r2SCAN + spin-orbit coupling predicts that electrons in ZrSrN2 (space group R-3m) (remark: The undoped crystal's own electrons and holes change the coefficient by 10 μV/K or more up to 10¹⁸ per cm³ at 600 K and up to 10¹⁹ at 900 K, and the second set's often at heavier doping and lower temperature too. Those values hang on the gap, and on giving electrons and holes the same relaxation time. r2SCAN usually makes a gap too narrow. HSE06 gives these bands a gap of 1.15 eV) has a peak thermoelectric power factor per relaxation time at 300 K of 9.7 ×10¹⁰ W/(m K² s), a peak thermoelectric power factor per relaxation time at 600 K of 26 ×10¹⁰ W/(m K² s) and a peak thermoelectric power factor per relaxation time at 900 K of 47 ×10¹⁰ W/(m K² s). r2SCANh predicts that PdZrF6 (space group R-3) has a calculated minimum direct energy gap of 3.99 eV, a mass per unit volume of 4.10 g/cm3 and a decomposition energy (negative if stable) of 33 meV/atom. r2SCAN predicts that the (11-20) surface of Mg2In (space group P-62m) (ending in Mg over 3 In) has a WF of 4.00 eV. r2SCAN+rVV10 with HSE06 band edges predicts that B1 MgO(100) contacted by hexagonal Sr(0001) (remark: this method failed a lab check: a barrier's change between two metals on one substrate) has an EF − Ev at the interface of 4.69 eV. r2SCAN predicts that MgGaAlS4 (space group I-4) (at 600 K) has a 50% thermal conductivity accumulation frequency at 100 nm grain size of 67 cm⁻¹ and a 90% thermal conductivity accumulation frequency at 100 nm grain size of 137 cm⁻¹. G0W0@HSE06 gives orthorhombic VCrO4 a minimum spin-conserving direct band gap (HSE06+G0W0) of 4.44 eV, a CBM spin splitting ΔE_CBM (G₀W₀/HSE06) of 0.00 eV, a QP energy gap Eg from HSE06-based G0W0 of 4.18 eV and an energy separation between spin-up and spin-down valence band maxima from one-shot GW on HSE06 of 0.00 eV. Experimentally, it has a band gap of 2.62 eV (orthorhombic VCrO4-type (phase III), powder, 300 K, optical absorption). r2SCAN gives RhCuZn6 (space group Pmm2) a N(EF) of 0.27 per eV per atom. r2SCAN predicts that Zn5Cu2Ru (space group I4/mmm) has a ΔEf of -0.14 eV atom⁻¹. r2SCAN predicts that AgAu5Zn6 (space group Immm) has an imaginary dielectric function ε2 (interband only) at 3 eV of 10 and an imaginary dielectric function ε2 (interband only) at 5 eV of 3.4. r2SCAN gives SnGaCuS4 (space group I-4) an electronic part of the relative permittivity (εel) of 7.21, an ε_ionic of 2.74, a refractive index of 2.68, a birefringence Δn of 0.079, a reflectivity below the band gap of 0.209 and a high-frequency polarizability α∞ of 24.8 Å³ per formula unit. r2SCAN gives the (100) surface plane of InYb3O (space group Pm-3m) an adsorption energy of the undissociated N2 molecule with the r²SCAN meta-GGA of -1.40 eV. r2SCAN+rVV10 with HSE06 band edges gives fluorine at the oxygen position in MoZnTeO6 (space group P21212) (4c (0.22, 0.67, 0.11)) a full width at half maximum of the emission band at 300 K for hole capture at charge 0 of 0.66 eV. r2SCAN predicts that Sr4Re6O19 (space group I23) has a shear modulus G of 44 GPa and a tensile modulus of 119 GPa. r2SCAN+rVV10 predicts that CAsOF7 (space group P1) has a mean atomic volume of 12.6 Å3/atom. r2SCAN gives MgDy2Si2 (space group P4/mbm) a ΔEf of -0.79 eV atom⁻¹. HSE06 gives Ga substituting for Ge (site 12 of 13) in SnGe13 (space group P1) (1 in 26) a DOS near EF (about ±0.4 eV) of 0.129 states/eV per atom. r2SCAN+U predicts that PuK2O3 (space group C2/m) has a ΔEf of -2.59 eV atom⁻¹. r2SCAN+rVV10 gives GaBi3Te6 (space group P31m) a mass per unit volume of 7.05 g/cm3, a decomposition energy (negative if stable) of 42 meV/atom and an E_coh per atom of 2.82 eV atom⁻¹. PBEsol gives Sn8CoMnOs2 (space group P4212) (m/n superlattice, m = 2, n = 2) a DOS near EF (about ±0.4 eV) of 0.577 states/eV per atom, a spin polarization P close to the Fermi level of -16.81 % and a largest atomic spin magnetic moment of 2.746 Bohr magnetons. r2SCAN predicts that SrAg6P2 (space group P4/mmm) has a K0 of 84 GPa. HSE06 + spin-orbit coupling gives electrons in InCuY2S4 (space group Cmcm) a thermopower S with 1e+18 carriers/cm³ at 900 K of -640 μV/K, a thermopower S with 1e+19 carriers/cm³ at 900 K of -442 μV/K, a thermopower S with 1e+20 carriers/cm³ at 900 K of -248 μV/K and a thermopower S with 1e+21 carriers/cm³ at 900 K of -72 μV/K. HSE06 gives Pu2AgRb3O9 (space group P-3m1) a calculated band gap Eg of 2.23 eV. r2SCAN gives Ni4Zn (space group I4/m) a ρλ product along the least favorable axis of 9.88 ×10⁻¹⁶ Ω m² and a current spin polarization of 74 %. HSE06 gives a sheet of Mn2TaS6 (space group C2/m) (number of layers: 1) a DOS near EF (about ±0.2 eV) of 0.206 states/eV per atom, a spin polarization P close to the Fermi level of 69.66 % and a largest atomic spin magnetic moment of 3.518 Bohr magnetons.